DFT results

1. 2H delafossite cuprous chromite, at 600 K: r²SCAN+U lattice contribution to the thermal conductivity 28 W/(m K), isotopically pure lattice thermal conductivity 28 W/(m K), phonon thermal conductivity for a grain size of 100 nm 16 W/(m K), lattice thermal diffusivity 7.9 mm²/s, isochoric heat capacity per unit volume 3.50 MJ/(m³ K), heat-capacity-weighted anharmonic linewidth (% of frequency) 2.4
2. BiIn2SbTe4 (space group P2/m), at 300 K: r²SCAN+rVV10 κL along a 1.4 W/(m K), κL along b 1.5 W/(m K), lattice thermal conductivity along the c axis 1.2 W/(m K)
3. Sr(VO)2(PO4)2 (space group Fdd2), at 600 K: r²SCAN+U lattice contribution to the thermal conductivity 2.5 W/(m K), isotopically pure lattice thermal conductivity 2.5 W/(m K), phonon thermal conductivity for a grain size of 100 nm 2.2 W/(m K), lattice thermal diffusivity 0.80 mm²/s, isochoric heat capacity per unit volume 3.14 MJ/(m³ K), heat-capacity-weighted anharmonic linewidth (% of frequency) 3.2
4. spinel zirconium(IV) nitride, at 300 K: r2SCAN meta-GGA lattice contribution to the thermal conductivity 9.1 W/(m K), isotopically pure lattice thermal conductivity 9.2 W/(m K), phonon thermal conductivity for a grain size of 100 nm 5.2 W/(m K), lattice thermal diffusivity 3.9 mm²/s, isochoric heat capacity per unit volume 2.33 MJ/(m³ K), heat-capacity-weighted anharmonic linewidth (% of frequency) 3.1
5. paradamite (AsHO5Zn2), at 300 K: r2SCAN meta-GGA lattice contribution to the thermal conductivity 3.0 W/(m K), isotopically pure lattice thermal conductivity 3.1 W/(m K), phonon thermal conductivity for a grain size of 100 nm 2.2 W/(m K), lattice thermal diffusivity 1.2 mm²/s, isochoric heat capacity per unit volume 2.50 MJ/(m³ K), heat-capacity-weighted anharmonic linewidth (% of frequency) 3.5
6. AuBa2O6Y (space group Fm-3m), at 600 K: r2SCAN meta-GGA lattice contribution to the thermal conductivity 2.4 W/(m K), isotopically pure lattice thermal conductivity 2.4 W/(m K), phonon thermal conductivity for a grain size of 100 nm 2.1 W/(m K), lattice thermal diffusivity 0.90 mm²/s, isochoric heat capacity per unit volume 2.65 MJ/(m³ K), heat-capacity-weighted anharmonic linewidth (% of frequency) 4.5
7. CaO6SnTi2 (space group Amm2), at 600 K: r2SCAN meta-GGA κL along a 3.8 W/(m K), κL along b 3.2 W/(m K), lattice thermal conductivity along the c axis 2.1 W/(m K)
8. CaTa2O6 (space group Pnma), at 300 K: r2SCAN meta-GGA lattice contribution to the thermal conductivity 6.0 W/(m K), isotopically pure lattice thermal conductivity 6.0 W/(m K), phonon thermal conductivity for a grain size of 100 nm 4.5 W/(m K), lattice thermal diffusivity 2.4 mm²/s, isochoric heat capacity per unit volume 2.54 MJ/(m³ K), heat-capacity-weighted anharmonic linewidth (% of frequency) 2.0
9. GaPSSi (space group P3m1), at 600 K: r²SCAN+rVV10 lattice contribution to the thermal conductivity 18 W/(m K), isotopically pure lattice thermal conductivity 18 W/(m K), phonon thermal conductivity for a grain size of 100 nm 10 W/(m K), lattice thermal diffusivity 9.5 mm²/s, isochoric heat capacity per unit volume 1.87 MJ/(m³ K), heat-capacity-weighted anharmonic linewidth (% of frequency) 1.1
10. Er2SiO5 (space group P21/c), at 300 K: r2SCAN meta-GGA κL along a 2.2 W/(m K), κL along b 3.1 W/(m K), lattice thermal conductivity along the c axis 3.3 W/(m K); vs measured: Er2SiO5 (C2/c): thermal conductivity 1.3 W/(m K) (polycrystal, 295 K, hot disk)
11. Al2O4Sn (space group Ama2), at 600 K: r2SCAN meta-GGA κL along a 2.7 W/(m K), κL along b 2.9 W/(m K), lattice thermal conductivity along the c axis 2.7 W/(m K)
12. BeCdO2 (space group Pna2_1), at 600 K: r2SCAN meta-GGA κL along a 3.3 W/(m K), κL along b 4.2 W/(m K), lattice thermal conductivity along the c axis 4.1 W/(m K)
13. CrCu2GaO4 (space group P-3m1), at 600 K: r²SCAN+U lattice contribution to the thermal conductivity 16 W/(m K), isotopically pure lattice thermal conductivity 16 W/(m K), phonon thermal conductivity for a grain size of 100 nm 9.5 W/(m K), lattice thermal diffusivity 4.6 mm²/s, isochoric heat capacity per unit volume 3.51 MJ/(m³ K), heat-capacity-weighted anharmonic linewidth (% of frequency) 3.1
14. Cu6MoSe8Ti (space group P-42m), at 600 K: r2SCAN meta-GGA κL along a 2.4 W/(m K), κL along b 2.4 W/(m K), lattice thermal conductivity along the c axis 2.5 W/(m K)
15. Ca2HfN4Zr (space group P2/m), at 600 K: r2SCAN meta-GGA κL along a 4.9 W/(m K), κL along b 5.4 W/(m K), lattice thermal conductivity along the c axis 3.4 W/(m K)
16. MgSrTe2 (space group R-3m), at 300 K: r²SCAN+rVV10 lattice contribution to the thermal conductivity 2.3 W/(m K), isotopically pure lattice thermal conductivity 2.3 W/(m K), phonon thermal conductivity for a grain size of 100 nm 1.8 W/(m K), lattice thermal diffusivity 1.8 mm²/s, isochoric heat capacity per unit volume 1.29 MJ/(m³ K), heat-capacity-weighted anharmonic linewidth (% of frequency) 4.7
17. Al4TiO8 (space group C2/m), at 300 K: r2SCAN meta-GGA κL along a 11 W/(m K), κL along b 31 W/(m K), lattice thermal conductivity along the c axis 14 W/(m K)
18. Cu2BS3 (space group Cc), at 300 K: r2SCAN meta-GGA (remark: metallic, and in good metals electrons carry most of the heat; the lattice part leaves out scattering by electrons, so may be too high) κL along a 10 W/(m K), κL along b 9.1 W/(m K), lattice thermal conductivity along the c axis 9.8 W/(m K)
19. B2FO4Sb (space group P3_2), at 300 K: r2SCAN meta-GGA κL along a 2.1 W/(m K), κL along b 2.1 W/(m K), lattice thermal conductivity along the c axis 4.0 W/(m K)
20. Ca2Ge7O16 (space group P-4b2), at 300 K: r2SCAN meta-GGA lattice contribution to the thermal conductivity 2.6 W/(m K), isotopically pure lattice thermal conductivity 2.7 W/(m K), phonon thermal conductivity for a grain size of 100 nm 2.3 W/(m K), lattice thermal diffusivity 1.1 mm²/s, isochoric heat capacity per unit volume 2.44 MJ/(m³ K), heat-capacity-weighted anharmonic linewidth (% of frequency) 1.6
21. Al2BiO8Sb (space group Cmmm), at 300 K: r2SCAN meta-GGA lattice contribution to the thermal conductivity 25 W/(m K), isotopically pure lattice thermal conductivity 25 W/(m K), phonon thermal conductivity for a grain size of 100 nm 13 W/(m K), lattice thermal diffusivity 9.0 mm²/s, isochoric heat capacity per unit volume 2.75 MJ/(m³ K), heat-capacity-weighted anharmonic linewidth (% of frequency) 1.1
22. CrO5Se (space group P-1), at 600 K: r2SCAN meta-GGA lattice contribution to the thermal conductivity 2.4 W/(m K), isotopically pure lattice thermal conductivity 2.4 W/(m K), phonon thermal conductivity for a grain size of 100 nm 2.2 W/(m K), lattice thermal diffusivity 0.77 mm²/s, isochoric heat capacity per unit volume 3.08 MJ/(m³ K), heat-capacity-weighted anharmonic linewidth (% of frequency) 6.2
23. As2BaSr2 (space group P-3m1), at 600 K: r²SCAN+rVV10 lattice contribution to the thermal conductivity 1.1 W/(m K), isotopically pure lattice thermal conductivity 1.1 W/(m K), phonon thermal conductivity for a grain size of 100 nm 0.91 W/(m K), lattice thermal diffusivity 0.95 mm²/s, isochoric heat capacity per unit volume 1.15 MJ/(m³ K), heat-capacity-weighted anharmonic linewidth (% of frequency) 5.6
24. NbP (niobium phosphide) (space group I4_1md), at 600 K: r2SCAN meta-GGA (remark: metallic, and in good metals electrons carry most of the heat; the lattice part leaves out scattering by electrons, so may be too high) κL along a 26 W/(m K), κL along b 26 W/(m K), lattice thermal conductivity along the c axis 18 W/(m K)
25. MgGeB2O6 (space group C2/c), at 300 K: r2SCAN meta-GGA κL along a 16 W/(m K), κL along b 12 W/(m K), lattice thermal conductivity along the c axis 14 W/(m K)
26. BaIn2Se2Te2 (space group Cccm), at 600 K: r²SCAN+rVV10 lattice contribution to the thermal conductivity 0.73 W/(m K), isotopically pure lattice thermal conductivity 0.73 W/(m K), phonon thermal conductivity for a grain size of 100 nm 0.60 W/(m K), lattice thermal diffusivity 0.62 mm²/s, isochoric heat capacity per unit volume 1.18 MJ/(m³ K), heat-capacity-weighted anharmonic linewidth (% of frequency) 5.1
27. PdCrSbO6 (space group P42nm), at 300 K: r²SCAN+U lattice contribution to the thermal conductivity 29 W/(m K), isotopically pure lattice thermal conductivity 30 W/(m K), phonon thermal conductivity for a grain size of 100 nm 16 W/(m K), lattice thermal diffusivity 11 mm²/s, isochoric heat capacity per unit volume 2.75 MJ/(m³ K), heat-capacity-weighted anharmonic linewidth (% of frequency) 0.61
28. KBa4Bi3O (space group I4/mcm), at 300 K: r²SCAN+rVV10 κL along a 0.99 W/(m K), κL along b 0.99 W/(m K), lattice thermal conductivity along the c axis 1.1 W/(m K)
29. Ho2Se3 (holmium(III) selenide) (space group Fddd), at 600 K: r²SCAN+rVV10 lattice contribution to the thermal conductivity 1.5 W/(m K), isotopically pure lattice thermal conductivity 1.5 W/(m K), phonon thermal conductivity for a grain size of 100 nm 1.0 W/(m K), lattice thermal diffusivity 0.99 mm²/s, isochoric heat capacity per unit volume 1.47 MJ/(m³ K), heat-capacity-weighted anharmonic linewidth (% of frequency) 2.5
30. BaAgN (space group C2/m), at 300 K: r²SCAN+rVV10 (remark: metallic, and in good metals electrons carry most of the heat; the lattice part leaves out scattering by electrons, so may be too high) lattice contribution to the thermal conductivity 1.2 W/(m K), isotopically pure lattice thermal conductivity 1.2 W/(m K), phonon thermal conductivity for a grain size of 100 nm 0.96 W/(m K), lattice thermal diffusivity 0.76 mm²/s, isochoric heat capacity per unit volume 1.60 MJ/(m³ K), heat-capacity-weighted anharmonic linewidth (% of frequency) 4.5
31. Sr6CdHf(BO3)6 (space group R-3), at 600 K: r2SCAN meta-GGA lattice contribution to the thermal conductivity 1.1 W/(m K), isotopically pure lattice thermal conductivity 1.1 W/(m K), phonon thermal conductivity for a grain size of 100 nm 1.0 W/(m K), lattice thermal diffusivity 0.37 mm²/s, isochoric heat capacity per unit volume 2.86 MJ/(m³ K), heat-capacity-weighted anharmonic linewidth (% of frequency) 7.9
32. Ag2Ga2STe3 (space group C2), at 300 K: r²SCAN+rVV10 lattice contribution to the thermal conductivity 0.74 W/(m K), isotopically pure lattice thermal conductivity 0.74 W/(m K), phonon thermal conductivity for a grain size of 100 nm 0.58 W/(m K), lattice thermal diffusivity 0.52 mm²/s, isochoric heat capacity per unit volume 1.43 MJ/(m³ K), heat-capacity-weighted anharmonic linewidth (% of frequency) 4.2